formula	symmetry	case	lab value	method	result
(100) Ba2PSb2Sc2 surface	I4/mmm	thickness t = 9.8 Å	-	HSE06	density of states within about 0.2 eV of the Fermi level 0.407 states/eV per atom
AuZn5	P-62m	at p = 5 GPa	-	PBEsol	lowest optical phonon at the zone centre (negative if imaginary) 97.05 cm⁻¹
w-aluminum nitride	-	(Ge(Al) + Ge(Al)) complex	-	HSE06	metastable transition level above valence band (+2/+1) 4.58 eV; metastable transition level below conduction band (+2/+1) 1.02 eV; metastable transition level above valence band (+1/0) 3.68 eV; metastable transition level below conduction band (+1/0) 1.92 eV; metastable transition level above valence band (0/-1) 5.40 eV; metastable transition level below conduction band (0/-1) 0.20 eV
Rb3S8SnY3	R-3m	-	-	r²SCAN+rVV10	electron density of states mass 0.46 m_e; effective density of conduction states at 300 K 7.8e+18 per cm³; distance to the next conduction band 1.94 eV; hole mass 1.0 m_e; hole density of states mass 2.1 m_e; effective density of valence states at 300 K 7.9e+19 per cm³
O12P2STaY	Cc	-	-	r²SCAN	energy above hull 36 meV/atom; cohesive energy 5.88 eV/atom; density 3.52 g/cm³; formation energy with spin-orbit coupling -2.591 eV/atom
AgCe5Sn3	P63/mcm	-	-	r²SCAN	log moment slope with log volume 0.11; hydrostatic bulk modulus 50.2 GPa
CsBi3Se5	Pnma	-	a = 22.74, b = 4.171, c = 12.472 Å (293 K, diffraction, on the paper's own axes)	revTPSS	lattice constant a 23.077 Å; lattice constant b 4.168 Å; lattice constant c 12.433 Å
Al4GeO8	C2/m	-	-	r²SCAN	rms displacement along one axis at 0 K (Al) 0.042 Å; rms displacement along one axis at 0 K (Ge) 0.032 Å; rms displacement along one axis at 0 K (O) 0.050 Å